Computed values

trigonal CrCmPoO₆ (space group #163) by r2SCAN shifted to the HSE06 gap → ordinary-ray index of refraction at a wavelength of 589 nm 4.38, c-axis refractive index at 589 nm 2.51
monoclinic F₆K₂PuRb (space group #14) by r²SCAN → net magnetization 0.50 μB/atom
tetragonal AgAl(110) (space group #123), t_film = 10.1 Å by LDA → work function 4.61 eV
famatinite Cu₃S₄Sb (space group #121) by r2SCAN + SOC (remark: The undoped crystal's own electrons and holes change the coefficient by 10 μV/K or more up to 10²¹ per cm³ at 300 K, up to 10²¹ at 600 K and up to 10²¹ at 900 K, and the second set's often at heavier doping and lower temperature too. Those values hang on the overlap, and on giving electrons and holes the same relaxation time. r2SCAN can close a real gap. HSE06 gives these bands a gap of 0.43 eV) → intrinsic S_aa(300 K) 19 uV/K, intrinsic S_aa(600 K) 20 uV/K, intrinsic S_aa(900 K) 23 uV/K, undoped c-axis Seebeck coefficient at 300 K 68 uV/K, undoped c-axis Seebeck coefficient at 600 K 107 uV/K, undoped c-axis Seebeck coefficient at 900 K 130 uV/K
orthorhombic CuNbS₃ (space group #62), magnesium dopant on a copper site, at the defect's most favorable μ limit by r2SCAN with HSE06 band edges → formation energy at the VBM for charge state +1 0.33 eV, formation energy at the VBM for charge state 0 1.28 eV
non-crystalline Ge₇Te₃₈Se₅₅ (at.%) by r2SCAN+rVV10 (remark: a learned potential made the glass) → specific heat capacity in the harmonic approximation at 500 K 0.254 J g⁻¹ K⁻¹, specific heat capacity in the harmonic approximation at 600 K 0.255 J g⁻¹ K⁻¹
trirutile-type MnO₆Sb₂ by r²SCAN → net magnetization 0.00 μB/atom [measured: MnO6Sb2 (trigonal chiral layered, P321): saturation moment per atom = 0.5444 μB (powder, in a saturating field, 2.4 K, pulsed-field magnetisation)]
film of GaAs(110) on rhombohedral BaTiO₃(112̄0) by r2SCAN+rVV10 → work of separation (WoS) 1.15 J/m2, shortest film–substrate distance 1.97 angstrom, potential step due to the interface dipole 1.70 eV
MnPd4Pt4 (space group I4/mmm) by r2SCAN + SOC → μ₀M_spin 0.55 T
Mo2C (space group P-31m), dilute Se solute by r²SCAN (remark: it replaces C; with a chemical potential of -0.34 eV for the replaced atom) → heat of solution with respect to the pure elemental solute 3.14 eV
tetragonal CoFe₃Ta₄ (space group #139) by MACE-MPA-0 (machine-learned potential) → average volume per atom 14.3 Å³ per atom
Zr4TiIn5 (space group P4/mmm) by r²SCAN → resistivity × MFP, worst axis 82.0 ×10⁻¹⁶ Ω m²